Simulation summary

crystal; space group; system; method; remark; result; measured
BaPt2S3 (barium platinum sulfide); P4_12_12, no. 92; substitutional phosphorus impurity at the sulfur site (PS), Wyck. 4a, frac. coords. 0.74 0.74 0, most defect-favoring growth limit; r2SCAN with HSE06 band edges; -; formation energy at the VBM for charge state -1 1.24 eV; -
fluorite-type thorium dioxide; -; oxygen vacancy diffusion, q=+2; RPA+ on HSE06's orbitals; not checked against measurements; energy barrier of the shortest elementary jump (2.80 Å) 0.75 eV; -
Gd3Y5O12 (gadolinium yttrium oxide); P1, no. 1; 155Gd Mössbauer spectrum; r2SCAN; -; average isomer shift relative to the SmPd3 source 0.48 mm/s; -
GaIn3P4; Pmn21; -; HSE06; -; theoretical band gap 1.69 eV; In0.75Ga0.25P (P63mc): band gap = 1.6 eV (nanostructure, 10 K, photoluminescence assigned to band-to-band emission)
Ti2GaN; R-3m; -; PBEsol; -; bulk modulus K 167 GPa; Ti2GaN (MAX 211): bulk modulus = 189 GPa (anvil cell compression)
In2TiF6 (indium titanium fluoride); C2/m, no. 12; (010) slab, 3.8 Å thick; HSEsol; -; E_vac − E_VBM 7.29 eV; -
intermetallic ScIn; P4/mmm, no. 123; -; r2SCAN; -; "electric field gradient Vzz at Sc 1.19 ×10²¹ V/m²; asymmetry parameter of the electric field gradient at Sc 0.00; Sc quadrupolar coupling constant CQ (absolute value) 6.32 MHz; max. NQR freq. (Sc) 1.35 MHz; electric field gradient Vzz at In -13.5 ×10²¹ V/m²; asymmetry parameter of the electric field gradient at In 0.00"; -
intermetallic Mn3Co3Ga2; Pmmm, no. 47; -; r2SCAN; metallic, and in good metals electrons carry most of the heat; "bulk-to-shear modulus ratio 1.78; speed of sound (longitudinal) 4.79 km s⁻¹; shear sound velocity 2.71 km s⁻¹; mean sound speed 3.02 km s⁻¹; T_Debye 384 K; κL,min 1.0 W/mK"; -
tantalum trisulfide; P2_1/m, no. 11; -; r2SCAN+rVV10; may be too low, without LO-TO splitting; high-frequency edge of the phonon DOS 397 1/cm; -
aluminum sulfide; I4_1/amd, no. 141; -; r2SCAN; -; "slope of Eg versus pressure -3.8 meV/GPa; theoretical change in band gap per unit volumetric strain 0.30 eV; bulk modulus 78.5 GPa"; -
β-(Al0.375Ga0.625)2O3/β-(Al0.125Ga0.875)2O3 heterojunction on a (001) β-(Al0.125Ga0.875)2O3 substrate; -; -; a dielectric-dependent hybrid with spin–orbit coupling; this method failed a lab check: barrier for holes; VBO (β-(Al0.375Ga0.625)2O3 − β-(Al0.125Ga0.875)2O3) -0.061 eV; -
Ag2SiTe3; Imm2, no. 44; -; r2SCAN+rVV10; -; bulk modulus K 47 GPa; -
ThSnSe; P4/nmm; (001) surface; r2SCAN+rVV10; -; E_vac − EF 3.76 eV; -
FeNbS5; P21/m; -; r2SCAN+rVV10; -; "Bader partial charge averaged over Fe sites 1.25 e; Bader partial charge averaged over Nb sites 1.89 e; Bader partial charge averaged over S sites -0.63 e"; -
Ca3ZnO4 (calcium zinc oxide); Pmn2_1, no. 31; electrons; HSE06 with spin–orbit coupling; -; "peak τ-scaled power factor σS²/τ at 300 K 2.7 ×10¹⁰ W/(m K² s); peak τ-scaled power factor σS²/τ at 600 K 7.6 ×10¹⁰ W/(m K² s); peak τ-scaled power factor σS²/τ at 900 K 14 ×10¹⁰ W/(m K² s)"; -
YScIn2N4 (yttrium scandium indium nitride); P4/mmm, no. 123; +3.6% equibiaxial strain in (001); r2SCAN; -; "lattice parameter a 4.852 Å; unit cell dimension c 4.593 Å; theoretical density 6.442 g/cm3; average distance from each atom to its closest neighbor 2.297 Å; shortest Y–neighbor distance in the first coordination shell 2.297 Å; maximum first-shell Y–neighbour separation r_max 2.426 Å"; -